Computed values

Eu2AmMoO6 in P-1 was studied in r2SCAN+U, where its density of states at the Fermi energy equals 0.75 per eV per atom, its bare electronic specific heat coefficient γ equals 17.7 mJ/(mol K²), its mass density equals 8.62 g/cc, its formation energy per atom including spin-orbit coupling equals -2.959 eV per atom and its Fermi-level DOS including spin-orbit effects equals 0.85 per eV per atom.
Within DFT (r2SCAN), UNiGa5 in P4/mmm is found to have an E above hull of 0.0 meV/atom, a cohesive energy per atom of 3.88 eV per atom, a density of states at the Fermi energy of 0.48 per eV per atom, a bare electronic specific heat coefficient γ of 7.84 mJ/(mol K²), a mass density of 8.86 g/cc and a formation energy per atom including spin-orbit coupling of -0.413 eV per atom. In experiments on it, the Sommerfeld coefficient is 21 mJ/(mol K²) (at low temperatures, from the heat capacity, on a single crystal).
Within DFT (r2SCAN), UMoB4 in Cmmm is found to have an E above hull of 4 meV/atom, a density of states at the Fermi energy of 0.44 per eV per atom, a bare electronic specific heat coefficient γ of 6.24 mJ/(mol K²), a mass density of 9.89 g/cc and a formation energy per atom including spin-orbit coupling of -0.598 eV per atom.
Sr2Rh9B6 in P6/mmm was studied in DFT (r2SCAN), where its E above hull equals 0.0 meV/atom, its cohesive energy per atom equals 5.84 eV per atom, its density of states at the Fermi energy equals 0.22 per eV per atom, its bare electronic specific heat coefficient γ equals 9.0 mJ/(mol K²) and its mass density equals 8.23 g/cc.
Within DFT-PBEsol, Ba2AlTaO6 (barium aluminum tantalate) in P4/mmm is found to have a lowest ω_opt(Γ) (< 0 if imaginary) of 106.0 1/cm, an αV/3 (300 K) of 8.821 ×10⁻⁶ K⁻¹, a Grüneisen constant γ at room temperature of 1.721, a Cp(300 K) of 203.8 J/(mol K) and an entropy (298.15 K) of 215.6 J/(mol K).
LaRu2Ga2 in I4/mmm was studied in DFT (r2SCAN), where its E above hull equals 84 meV/atom, its cohesive energy per atom equals 4.87 eV per atom, its density of states at the Fermi energy equals 0.96 per eV per atom, its bare electronic specific heat coefficient γ equals 11.25 mJ/(mol K²) and its mass density equals 8.39 g/cc.
beta-magnesium hydride (MgH2) in Pa-3 was studied in harmonic phonons in HSE06 (as a correction to r2SCAN's), where its upper edge divided by lower edge of the lowest-frequency gap in the HSE06 phonon spectrum (set to 1 without a gap) equals 1.19, its zero-point vibrational energy calculated with HSE06 equals 137.6 meV/atom, its phonon entropy at 298 K calculated with the HSE06 hybrid functional equals 31.8 J/(mol K) and its harmonic vibrational specific heat Cv at T = 298 K calculated with HSE06 equals 34.5 J/(mol K). When MgH2 (P42/mnm) is measured, the standard entropy is 31.1 J/(mol K) (single crystal, 298 K) and the heat capacity is 35.4 J/(mol K) (single crystal, 298 K).
Ag2Ga in Cmcm was studied in DFT (r2SCAN), where its E above hull equals 24 meV/atom, its cohesive energy per atom equals 2.85 eV per atom, its density of states at the Fermi energy equals 0.27 per eV per atom, its bare electronic specific heat coefficient γ equals 1.89 mJ/(mol K²) and its mass density equals 9.35 g/cc.
Mo5Cr in Cmmm was studied in DFT (r2SCAN), where its E above hull equals 85 meV/atom, its cohesive energy per atom equals 5.19 eV per atom, its density of states at the Fermi energy equals 0.50 per eV per atom, its bare electronic specific heat coefficient γ equals 7.14 mJ/(mol K²) and its mass density equals 9.77 g/cc.
Within harmonic phonons in HSE06 (as a correction to r2SCAN's), Ga2Si2O7 in P21/c is found to have a phonon entropy at 298 K calculated with the HSE06 hybrid functional of 164 J/(mol K), a harmonic vibrational specific heat Cv at T = 298 K calculated with HSE06 of 178 J/(mol K), an upper edge divided by lower edge of the lowest-frequency gap in the HSE06 phonon spectrum (set to 1 without a gap) of 1.04, a HSE06 highest zone-center phonon frequency without the non-analytical correction of 1198 1/cm, a wavenumber of the largest imaginary mode at the HSE06 level (written as negative, 0 if absent) of 0 1/cm and a lowest zone-center optical phonon frequency (HSE06, imaginary shown as negative) of 101 1/cm.
Zr2Be2Tl in Cmmm was studied in r2SCAN, harmonic, where its high-to-low edge ratio of the lowest-lying vibrational band gap at the r2SCAN level (1 if no gap opens) equals 1.98, its E_ZPE (r2SCAN) equals 51.2 meV/atom and its r2SCAN phonon entropy Sph(298 K) equals 133.5 J/(mol K).
Within DFT (r2SCAN), Mn3Am2Sb4S12 in C2/m is found to have a cohesive energy per atom of 3.78 eV per atom, a density of states at the Fermi energy of 0.43 per eV per atom, a bare electronic specific heat coefficient γ of 21.4 mJ/(mol K²), a mass density of 5.46 g/cc and a formation energy per atom including spin-orbit coupling of -0.928 eV per atom.
Ca3InGa2 in P4/mmm was studied in DFT (r2SCAN), where its E above hull equals 42 meV/atom, its cohesive energy per atom equals 2.90 eV per atom, its density of states at the Fermi energy equals 0.42 per eV per atom, its bare electronic specific heat coefficient γ equals 5.88 mJ/(mol K²) and its mass density equals 4.05 g/cc.
Sn5Se6 in C2/m was studied in r2SCAN+rVV10, where its E above hull equals 46 meV/atom, its cohesive energy per atom equals 3.47 eV per atom, its density of states at the Fermi energy equals 0.33 per eV per atom, its bare electronic specific heat coefficient γ equals 8.5 mJ/(mol K²), its mass density equals 5.96 g/cc and its formation energy per atom including spin-orbit coupling equals -0.414 eV per atom.
Within DFT (r2SCAN), Mg5Rh2Pt in Pbam is found to have an E above hull of 39 meV/atom, a cohesive energy per atom of 3.66 eV per atom, a density of states at the Fermi energy of 0.43 per eV per atom, a bare electronic specific heat coefficient γ of 8.08 mJ/(mol K²), a mass density of 6.69 g/cc and a formation energy per atom including spin-orbit coupling of -0.513 eV per atom.
WNi7 in P-6m2 was studied in PBEsol+DMFT, where its linear specific heat coefficient γ equals 21.624 mJ/(mol K²).